First-principles data

Heusler LiIrGa2, at 3 GPa by PET-OMAD-S (machine-learned potential) => B0 142 GPa
monoclinic BaAl2Si2O8 (P21/c) by r²SCAN => crystal density 3.33 g/cm3, signed distance to the hull of all other phases (positive above) -51 meV atom⁻¹, cohesion energy 6.45 eV/atom [experiment: density = 3.34 g/cm³ (paracelsian, 298 K, X-ray diffraction)]
rhombohedral AgMnF3 (R-3c) by r²SCAN => largest altermagnetic band splitting 0.03 eV, E(lowest non-altermagnetic order) − E(lowest altermagnetic order) 13.1 meV per magnetic atom
trigonal CdHgTe2 (P3m1), +0.5% biaxial strain in the (0001) plane by PET-MAD-S 1.6+D3(BJ) (machine-learned potential) => wavenumber of the lowest-lying optical phonon at the Brillouin zone centre (negative if imaginary) 24.80 1/cm
anti-rutile Ti2N, +2.4% uniaxial strain along [110] by GGA-PBEsol => density of electronic states g(E) within roughly 0.2 eV on either side of the Fermi level 0.485 states/eV per atom, polarization-averaged intraband plasma energy 3.764 eV, product of resistivity and electron mean free path, averaged over directions 13.02 10⁻¹⁶ Ω m², elastic strain energy 7.819 meV atom⁻¹, axial stress under uniaxial loading (tensile positive) 8.527 GPa
tetragonal UBO4 (I41/amd) by the learned potential PET-OMATPES, at its own relaxed structure and not DFT's => MLIP equilibrium volume V0 10.70 Å³ per atom, formation energy of the structure optimised solely with a machine-learnt potential -3.067 eV/atom, energy above hull after MLIP-only relaxation 55 meV atom⁻¹
hexagonal NaCuS (P63/mmc) by HSEsol => volume per atom 17.4 Å³ per atom
rhombohedral ScInN2 (R-3m) by SCAN => formation energy -1.04 eV/atom
tetragonal Hg2Cd (I4/mmm) by r²SCAN, for the best-conducting or the mean polarisation => lowest plasmon energy ħω_p (highest-conductivity or averaged polarization) 6.73 eV
cubic Ga3BP4 (P-43m) by PET-OMAD-S (machine-learned potential) => formation energy -0.29 eV/atom
cubic CoAgAl2 (Fm-3m) by GGA-PBEsol => B0 148 GPa
trigonal TlPt2Se3 (P-3m1) by r²SCAN+rVV10 => total (electronic + ionic) dielectric constant 23.5
rhombohedral LiYS2 (R-3m) by r²SCAN+rVV10 => volume per atom 20.1 Å³ per atom
orthorhombic TiNbSi2 (Pmm2) by LDA => density of electronic states g(E) within roughly 0.2 eV on either side of the Fermi level 0.590 states/eV per atom, average electron speed at the Fermi level 4.548 10⁵ m/s
antifluorite Na2Se (Fm-3m), +1% biaxial strain in the (110) plane by LDA => volume per atom 25.0 Å³ per atom [experiment: unstrained Na2Se (Fm-3m): volume = 26.31 Å³/atom (diffraction)]
Fe4Ni3H3 (R3) by r²SCAN => crystal density 7.85 g/cm3, signed distance to the hull of all other phases (positive above) 93 meV atom⁻¹, cohesion energy 3.94 eV/atom, density of states at the Fermi level 0.73 per eV per atom